Simulation summary

Compound	Space group	Functional	Remark	Result	lab value
Tm2MgSe4	Fd-3m	r²SCAN and r²SCAN+rVV10	-	electronic permittivity 5.62; ionic permittivity 6.51; refractive index 2.37; birefringence 0.000; reflectance below the gap 0.165; electronic polarisability 27.1 Å³ per formula unit	-
Cu3TiO4	P21/c	r²SCAN+U and HSE06	-	electronic permittivity 5.98; ionic permittivity 21.4; refractive index 2.45; birefringence 0.272; reflectance below the gap 0.176; electronic polarisability 13.6 Å³ per formula unit	-
BGO (bismuth orthogermanate)	-	DFT (r2SCAN)	-	electronic permittivity 4.20; ionic permittivity 11.3; refractive index 2.05; birefringence 0.000; reflectance below the gap 0.118; electronic polarisability 36.1 Å³ per formula unit	electronic permittivity = 4.33 (at room temperature, by infrared reflectivity, on a single crystal), refractive index = 2.15 (mean index)
α-PbO2-type germanium(IV) oxide	Pbcn	DFT (r2SCAN)	-	electronic permittivity 4.11; ionic permittivity 8.90; refractive index 2.03; birefringence 0.045; reflectance below the gap 0.115; electronic polarisability 3.32 Å³ per formula unit	GeO2 (P42/mnm): electronic permittivity = 4.1 (in the basal plane); GeO2 (hexagonal, P3121): refractive index = 1.71, size of the birefringence = 0.04
tetragonal BaLa2Cr2O7	I4/mmm	hybrid DFT (HSE06)	-	electronic permittivity 4.71; refractive index 2.17; birefringence 0.046; reflectance below the gap 0.136; electronic polarisability 20.8 Å³ per formula unit	-
lithiotantite (LiTa3O8)	-	hybrid DFT (HSE06)	-	electronic permittivity 4.40; refractive index 2.10; birefringence 0.063; reflectance below the gap 0.125; electronic polarisability 17.4 Å³ per formula unit	-
MgFeCrO4	Imma	hybrid DFT (HSE06)	-	electronic permittivity 4.16; refractive index 2.04; birefringence 0.016; reflectance below the gap 0.117; electronic polarisability 9.09 Å³ per formula unit	-
scheelite hafnium germanate	-	DFT (r2SCAN)	-	electronic permittivity 4.34; lowest optical vibration at Γ 144 cm⁻¹; highest vibration at Γ, with the longitudinal shift 830 cm⁻¹; mean frequency of the polar vibrations 250 cm⁻¹	-
trigonal barium zinc niobium oxide	P-3m1	hybrid DFT (HSE06)	-	electronic permittivity 4.45; refractive index 2.11; birefringence 0.022; reflectance below the gap 0.127; electronic polarisability 26.3 Å³ per formula unit	-
orthorhombic Cs3TaS4	Pnma	hybrid DFT (HSE06)	-	electronic permittivity 3.43; refractive index 1.85; birefringence 0.015; reflectance below the gap 0.089; electronic polarisability 30.2 Å³ per formula unit	-
AgMg2AlS4	I-42m	hybrid DFT (HSE06)	-	electronic permittivity 4.33; refractive index 2.08; birefringence 0.051; reflectance below the gap 0.123; electronic polarisability 22.1 Å³ per formula unit	-
orthorhombic rubidium permanganate	Pnma	hybrid DFT (HSE06)	-	electronic permittivity 2.68; refractive index 1.64; birefringence 0.013; reflectance below the gap 0.058; electronic polarisability 8.79 Å³ per formula unit	-
orthorhombic Be2PN3	Cmc21	DFT (r2SCAN)	-	electronic permittivity 4.35; ionic permittivity 4.33; refractive index 2.08; birefringence 0.050; reflectance below the gap 0.124; electronic polarisability 5.90 Å³ per formula unit	-
rhombohedral silicon oxide phosphate	R-3	DFT (r2SCAN)	-	electronic permittivity 2.43; ionic permittivity 2.81; refractive index 1.56; birefringence 0.026; reflectance below the gap 0.048; electronic polarisability 33.3 Å³ per formula unit	-
tetragonal Ba8HfTi7O24	I4mm	DFT (r2SCAN)	has imaginary modes	electronic permittivity 5.36; refractive index 2.31; birefringence 0.113; reflectance below the gap 0.157; electronic polarisability 74.3 Å³ per formula unit; highest polar longitudinal frequency 802 cm-1	-
rhombohedral Y2AgF7	R-3m	DFT (r2SCAN)	-	electronic permittivity 2.44; ionic permittivity 7.02; refractive index 1.56; birefringence 0.015; reflectance below the gap 0.048; electronic polarisability 11.3 Å³ per formula unit	-
hexagonal perovskite Ba5Ta4O15	-	DFT (r2SCAN)	-	electronic permittivity 4.39; ionic permittivity 34.5; refractive index 2.10; birefringence 0.109; reflectance below the gap 0.125; electronic polarisability 43.7 Å³ per formula unit	-
tetragonal Ba2CoGe2O7	P-421m	r²SCAN+U and HSE06	-	electronic permittivity 3.05; ionic permittivity 5.79; refractive index 1.75; birefringence 0.004; reflectance below the gap 0.074; electronic polarisability 19.0 Å³ per formula unit	-
rhombohedral Ba2Zr7O16	R-3	hybrid DFT (HSE06)	-	electronic permittivity 4.29; lowest optical vibration at Γ 96 cm⁻¹; highest vibration at Γ, with the longitudinal shift 769 cm⁻¹	-
MnC12N4H8Se2Cl2	P-1	r²SCAN+rVV10 and HSE06	-	electronic permittivity 3.40; ionic permittivity 1.29; refractive index 1.84; birefringence 0.423; reflectance below the gap 0.088; electronic polarisability 37.1 Å³ per formula unit	-
In2Si2O7	C2/m	DFT (r2SCAN)	-	electronic permittivity 3.23; ionic permittivity 5.46; refractive index 1.80; birefringence 0.081; reflectance below the gap 0.081; electronic polarisability 13.4 Å³ per formula unit	-
monoclinic K3NpO4(OH)2·2H2O	P21/c	hybrid DFT (HSE06)	-	electronic permittivity 2.58; refractive index 1.61; birefringence 0.057; reflectance below the gap 0.054; electronic polarisability 18.0 Å³ per formula unit	-
cubic MgFeCr4O8	F-43m	HSE06, on the structure from r²SCAN+U	-	electronic permittivity 4.41	-
MnFe(BO3)2	P-1	r²SCAN+U and HSE06	-	electronic permittivity 4.42; ionic permittivity 7.57; refractive index 2.10; birefringence 0.212; reflectance below the gap 0.126; electronic polarisability 11.5 Å³ per formula unit	-
Ba2Cu2ZrSe5	C2/m	r²SCAN and r²SCAN+rVV10	-	electronic permittivity 9.54; ionic permittivity 21.3; refractive index 3.09; birefringence 0.555; reflectance below the gap 0.261; electronic polarisability 43.6 Å³ per formula unit	-
monoclinic Ca3Ga2P4	C2/c	DFT (r2SCAN)	-	electronic permittivity 8.63; ionic permittivity 9.97; refractive index 2.94; birefringence 0.208; reflectance below the gap 0.242; electronic polarisability 34.4 Å³ per formula unit	-
BOF	Cm	r²SCAN and r²SCAN+rVV10	-	electronic permittivity 2.10; ionic permittivity 0.92; refractive index 1.45; birefringence 0.204; reflectance below the gap 0.034; electronic polarisability 2.11 Å³ per formula unit	-
triclinic Fe9Ti7O24	P1	HSE06, on the structure from r²SCAN+U	-	electronic permittivity 5.77	-
trigonal SrFeIrO6	P312	r²SCAN+U and PBEsol+U	-	electronic permittivity 12.0; ionic permittivity 14.2; refractive index 3.46; birefringence 1.477; reflectance below the gap 0.304; electronic polarisability 23.0 Å³ per formula unit	-
ilmenite NaSbO3	R-3	hybrid DFT (HSE06)	-	electronic permittivity 3.01; refractive index 1.74; birefringence 0.198; reflectance below the gap 0.072; electronic polarisability 6.21 Å³ per formula unit	refractive index = 1.75 (powder, commercial grade, about 95% pure), size of the birefringence = 0.21 (at 589 nm, optically negative, rotary compensator)
MnRhSnO6	P42nm	PBEsol+U	-	electronic permittivity 11.4; ionic permittivity 9.27; refractive index 3.37; birefringence 0.227; reflectance below the gap 0.294; electronic polarisability 17.7 Å³ per formula unit	-
Ag2Al2Se3S	C2	hybrid DFT (HSE06)	-	electronic permittivity 5.63; refractive index 2.37; birefringence 0.072; reflectance below the gap 0.166; electronic polarisability 27.4 Å³ per formula unit	-